The ionization energy is 10.75 eV for radon, 4.96 eV for Lr, 5.86 eV for terbium, 6.11 eV for erbium, 6.63 eV for No, 5.39 eV for lithium, 6.37 eV for Es, 10.49 eV for phosphorus, 7.90 eV for iron and 8.34 eV for palladium.